DFT results

Formula, Space group, Functional, Cell volume per atom [Å³/atom], expt.
AgAl, Pm-3m, TPSS, 16.5, AgAl (R-3m): volume = 17.18 Å³/atom (diffraction)
Ti4W, R-3m, HSE06, 16.7, -
cubic Rh2AuGe (rhodium gold germanide), Fm-3m, SevenNet-0 (machine-learned potential), 15.3, -
orthorhombic NaLiTi3O7 (sodium lithium titanium oxide), Fmmm, r2SCAN, 11.0, -
trigonal Rb3ScAs2O8, P-3m1, r2SCAN, 16.3, -
tetragonal intermetallic Mg2NiCu5, P4/mmm, r2SCAN, 12.7, -
monoclinic intermetallic CrCoNi3, P2_1/m, r2SCAN, 11.0, -
LiTiNiAl, F-43m, r2SCAN, 12.8, -